DFT results

r2SCAN run on HfNb2 (P-6m2) finished: crystal density = 10.39 g/cm³, average nearest-neighbour interatomic distance = 2.811 Å, a = 4.891 Å, lattice parameter c = 2.811 Å, average distance from the Nb site to the atoms in its nearest-neighbour shell = 3.060 Å
r2SCAN+rVV10 run on rhombohedral PbTi(BO3)2 (R-3) finished: crystal density = 5.49 g/cm³, energy above the convex hull of competing phases = 26 meV/atom, atomization energy per atom = 6.39 eV/atom
r2SCAN+rVV10 run on non-crystalline 66.7HfO2-17Ta2O5-16.4ZrO2 (mol%) (remark: a learned potential made the glass) finished: volumetric mass density = 8.27 g/cm³
r2SCAN run on tetragonal Co4Rh4IrBe3 (P4/mmm) finished: crystal density = 10.51 g/cm³, energy above the convex hull of competing phases = 24 meV/atom, density of states at the Fermi level = 0.64 per eV per atom
r2SCAN+rVV10 run on non-crystalline 62.6Al2O3·22.8TiO2·14.6HfO2 (remark: a learned potential made the glass) finished: volumetric mass density = 4.08 g/cm³
r2SCAN+rVV10 run on non-crystalline Al0.58B0.42O1.018N0.321 (remark: a learned potential made the glass) finished: mass per unit volume = 2.779 g/cm³, Young modulus = 141.310 GPa, mean cation coordination number = 3.874, average bond length = 1.694 Å, ΔEf = -2.460 eV/atom
r2SCAN+rVV10 run on non-crystalline 28.9Al2O3-27.3Ta2O5-43.8HfO2 (mol%) (remark: a learned potential made the glass) finished: volumetric mass density = 6.88 g/cm³
r2SCAN run on orthorhombic TaV3Mn4 (Pmmm) finished: crystal density = 8.45 g/cm³
r2SCAN run on ScMn4Si2 (P42/mnm) finished: crystal density = 5.22 g/cm³
r2SCAN+rVV10 run on rhombohedral LiCu3Bi8Te2 (R3m) finished: crystal density = 8.67 g/cm³, energy above the convex hull of competing phases = 82 meV/atom, atomization energy per atom = 2.91 eV/atom, density of states at the Fermi level = 0.07 per eV per atom
r2SCAN run on monoclinic YAg2GeSe4 (Cm) finished: crystal density = 6.26 g/cm³
r2SCAN run on monoclinic Ca2Bi2TiTa2O12 (Pc) finished: crystal density = 7.55 g/cm³, energy above the convex hull of competing phases = 0 meV/atom, atomization energy per atom = 6.17 eV/atom
r2SCAN run on orthorhombic zinc oxysulfate (Cmcm) finished: crystal density = 3.88 g/cm³
r2SCAN+rVV10 run on non-crystalline Si23Te77 (remark: a learned potential made the glass) finished: mass per unit volume = 4.783 g/cm³, Young modulus = 16.850 GPa, average coordination number = 2.503, average bond length = 2.607 Å, ΔEf = 0.046 eV/atom
r2SCAN run on rhombohedral CaGaSb2 (R-3m) finished: crystal density = 5.34 g/cm³, energy above the convex hull of competing phases = 327 meV/atom, atomization energy per atom = 2.85 eV/atom, density of states at the Fermi level = 0.52 per eV per atom
r2SCAN+D3(BJ) run on C10F4N4S4 (P21/c) finished: crystal density = 2.023 g/cm³, average nearest-neighbour interatomic distance = 1.395 Å, a = 5.907 Å, unit-cell edge length b = 5.519 Å, lattice parameter c = 19.67 Å, β angle of the conventional unit cell = 103.2 degrees
r2SCAN+rVV10 run on r-boron monosulfide (R-3m) finished: crystal density = 2.604 g/cm³, average nearest-neighbour interatomic distance = 1.823 Å, a = 3.048 Å, lattice parameter c = 20.38 Å, mean distance d_avg of the 4 nearest atoms from the B site = 1.885 Å [experimental value: a = 3.059, c = 20.371 Å (rhombohedral r-BS, hexagonal setting, powder X-ray diffraction)]
PBEsol run on CoB (Pnma) finished: crystal density = 7.70 g/cm³, energy above the convex hull of competing phases = -173 meV/atom, density of states at the Fermi level = 0.10 per eV per atom [experimental value: density 7.32 g/cm³ (theoretical density)]
r2SCAN+U run on tetragonal Ca3Mn2Ge3O12 garnet finished: crystal density = 4.53 g/cm³ [experimental value: Ca3Mn2Ge3O12 (garnet, Ia-3d): density 4.54 g/cm³ (X-ray density)]
r2SCAN+rVV10 run on triclinic NaAlSiTeSe2S (P1) finished: crystal density = 3.46 g/cm³
r2SCAN+rVV10 run on tetragonal MgHgZn2Te4 (I-4) finished: crystal density = 5.81 g/cm³, energy above the convex hull of competing phases = 11 meV/atom, atomization energy per atom = 2.55 eV/atom
r2SCAN run on tetragonal PuIn (P4/mmm) finished: crystal density = 11.5 g/cm³
r2SCAN run on orthorhombic Zr3S4 (Cmmm) finished: crystal density = 4.83 g/cm³, energy above the convex hull of competing phases = 54 meV/atom, atomization energy per atom = 5.92 eV/atom, density of states at the Fermi level = 0.48 per eV per atom
r2SCAN+U run on triclinic Sr7Cu16CoO24 (P1) finished: crystal density = 5.52 g/cm³, energy above the convex hull of competing phases = 46 meV/atom